Computed values

HSE06 gives RbKAs3 [Fmmm] a calculated smallest direct gap of 0.84 eV and a calculated band gap including spin-orbit coupling of 0.84 eV. r2SCAN+rVV10 gives HgP15 [P-1] an average QTAIM atomic volume of Hg of 27.6 Å³ and an average QTAIM atomic volume of P of 20.5 Å³. r2SCAN with HSE06 band edges gives antimony replacing tellurium in zincospiroffite (Zn2Te3O8) (8f site at (0.14, 0.2, 0.05)) a (+1/0) CTL above the VBM of 1.50 eV, a (+1/0) CTL below the CBM of 3.26 eV, a (0/-1) CTL above the VBM of 1.58 eV and a (0/-1) CTL below the CBM of 3.17 eV. r²SCAN gives SrCa2B18 [P4/mmm] a reflectance at a wavelength of 450 nm of 35 %, a reflectance at a wavelength of 550 nm of 30 %, a reflectance at a wavelength of 633 nm of 28 % and a reflectance at a wavelength of 650 nm of 28 %. r²SCAN gives Ru2ZrGa [Fm-3m] an interband ε2 at 0.5 eV of 67, an interband ε2 at 0.75 eV of 13, an interband ε2 at 1 eV of 11, an interband ε2 at 1.25 eV of 9.2, an interband ε2 at 1.5 eV of 11 and an interband ε2 at 2 eV of 21. r2SCAN+rVV10 gives Sr4P2Se [Fd-3m] (at a temperature of 300 K) a median mean free path of heat carriers of 36 nm, a median speed of heat-carrying phonons of 1.9 km s⁻¹ and a median relaxation time of heat-carrying phonons of 17 ps. r2SCAN+rVV10 gives Zn2(TeO3)Br2 [Pccn] a shortest Te–O bond length of 1.88 angstrom, a shortest Zn–O bond length of 1.94 angstrom and a shortest Zn–Br bond length of 2.35 angstrom. r²SCAN gives Sc6In3Ga [P21/m] a magnetization M of 0.3 Bohr magnetons per atom. r²SCAN gives Li2ClBr [P-4m2] (at 2 GPa) a lowest q = 0 optical phonon frequency ν_opt (minus sign if imaginary) of 86.19 cm^-1, an average high-frequency dielectric constant of 2.618, a directionally averaged long-wavelength refractive index of 1.618 and a birefringence Δn (ne − no) of -0.001. LDA predicts that RuRhCo [Pmm2] (remark: doubtful: it includes the strain energy of another functional's geometry) has a formation enthalpy of 0.1 eV atom⁻¹. r²SCAN gives SrNi2 [C2/m] a worst-axis ρ0λ of 63.1 ×10⁻¹⁶ Ω m². r²SCAN gives Y4PtAsSe2 [P2/m] an elastic stiffness C46 of 17.4 GPa. r²SCAN gives CuSeO4 [C2/c] (at a temperature of 300 K) a 50% thermal conductivity accumulation frequency at 100 nm grain size of 63 cm^-1 and a 90% thermal conductivity accumulation frequency at 100 nm grain size of 224 cm^-1. HSE06 predicts that AmIBr [Pnma] has a calculated band gap of 2.1 eV. HSE06+SOC gives holes in Ag2GeTeO6 [R3] a S at carrier concentration 1e+18 cm⁻³ and T = 300 K of 739 uV/K, a S at carrier concentration 1e+19 cm⁻³ and T = 300 K of 541 uV/K, a S at carrier concentration 1e+20 cm⁻³ and T = 300 K of 343 uV/K and a S at carrier concentration 1e+21 cm⁻³ and T = 300 K of 153 uV/K. r2SCAN+SOC gives electrons in HfZr2Pd4Sb4 [I-42m] (remark: The undoped crystal's own electrons and holes change the coefficient by 10 μV/K or more up to 10¹⁸ per cm³ at 600 K and up to 10¹⁹ at 900 K, and the second set's often at heavier doping and lower temperature too. Those values hang on the gap, and on giving electrons and holes the same relaxation time. HSE06 gives these bands a gap of 0.77 eV) a peak thermoelectric power factor per relaxation time at 300 K of 13 ×10¹⁰ W/(m K² s), a peak thermoelectric power factor per relaxation time at 600 K of 38 ×10¹⁰ W/(m K² s) and a peak thermoelectric power factor per relaxation time at 900 K of 64 ×10¹⁰ W/(m K² s). PBE+D3 gives rock-salt CsF [Fm-3m] a bulk modulus B0 of 23 GPa. In experiments on CsF (Fm-3m), the bulk modulus is 25 GPa (295 K, average of room-temperature measurements in Landolt-Börnstein). r²SCAN predicts that the (100) facet of TeOF2 [P21] (terminated by a half layer of F, with Te beneath, from the bulk band edges) has a valence band maximum below the vacuum level of 7.9 eV. r²SCAN gives CuAu6Zn3 [P21/m] an orbital-resolved DOS at EF for Cu 3d (eV⁻¹ per Cu atom) of 0.084, an orbital-resolved DOS at EF for Au 5d (eV⁻¹ per Au atom) of 0.067 and an orbital-resolved DOS at EF for Zn 3d (eV⁻¹ per Zn atom) of 0.005. r²SCAN gives CrMn4Co3 [P4/mmm] a real permittivity ε′ at 633 nm of 7.9 and an imaginary part of the dielectric constant at a wavelength of 633 nm of 21. r2SCAN+rVV10 gives C7H8AgN3O4 [P-1] a me* at 10° from [10−1] of 1.9 m₀, a me* at 15° from [111] of 9.3 m₀ and an electron effective mass at 21° from the normal to the ac plane of 27 m₀. r2SCAN shifted to the HSE06 gap predicts that CaCuScSe3 [Cmcm] has a static index of refraction (electronic only) of 2.78, a high-frequency relative permittivity of 7.70, a refractive index at a wavelength of 589 nm of 3.14, a double refraction at long wavelengths of 0.113, a Δn(589 nm) of 0.094 and a photon energy at which the direct absorption coefficient reaches 1 μm⁻¹ of 1.80 eV. r2SCAN+rVV10 shifted to the HSE06 gap predicts that Ag2SiTe3 [P21/c] has a calculated energy difference ΔE (absorption onset minus band gap) of 0.22 eV, a photon energy at which the direct absorption coefficient reaches 10 μm⁻¹ of 2.07 eV, a direct optical absorption coefficient α at λ = 589 nm of 10 per μm and a photovoltaic efficiency limit of a 0.5 μm film from direct optical transitions of 26.7 %. r²SCAN gives TaNb2Pd [Cmmm] a N(EF) with SOC of 0.83 per eV per atom. HSE06 predicts that Ca2HgO3 [R-3m] has a HSE06 maximum zone-center phonon frequency without the non-analytical term correction of 693 cm^-1, a HSE06-calculated scattering efficiency S of the strongest Raman band above 50 cm⁻¹ of 415.1 10⁻⁹ per cm and steradian, a total Raman dS/dΩ (HSE06, non-LO modes with ω > 50 cm⁻¹) of 540.4 10⁻⁹ per cm and steradian, a fraction of the total integrated Raman intensity in the strongest peak (HSE06) of 77 % and a dominant Raman peak frequency from the HSE06 hybrid functional of 691 cm^-1. r2SCAN shifted to the HSE06 gap gives Ag2CdSiS4 [I-42m] a calculated energy difference ΔE (absorption onset minus band gap) of 0.21 eV, a photon energy at which the direct absorption coefficient reaches 10 μm⁻¹ of 3.63 eV, a direct optical absorption coefficient α at λ = 589 nm of 0.00 per μm and a photovoltaic efficiency limit of a 0.5 μm film from direct optical transitions of 13.7 %. r2SCAN with HSE06 band edges gives magnesium replacing gallium in hexagonal Ga2S3 (6a (0.01, 0.33, 0), allowed μi giving the lowest defect ΔHf) a formation energy at the VBM for charge state +1 of 0.72 eV, a formation energy at the VBM for charge state 0 of 1.03 eV and a formation energy at the VBM for charge state -1 of 1.87 eV. HSE06 gives Zn2GaO2N [Cmc21] a formation enthalpy of -1.2 eV atom⁻¹. EAM (force field) gives Mg3WPd12 [P4/mmm] a V/N of 16 A^3/atom. HSE06 gives BiAlTeCl4 [I-4] a calculated smallest direct gap of 2.88 eV and a calculated band gap including spin-orbit coupling of 1.41 eV. r²SCAN predicts that CsCoNp2S4 [Cmcm] has a magnetization M of 0.0 Bohr magnetons per atom. r²SCAN gives BaAl2H8 [R-3m] a hole effective mass mh* in the (001) plane of 0.98 m₀ and a hole effective mass along the c axis of 4.8 m₀.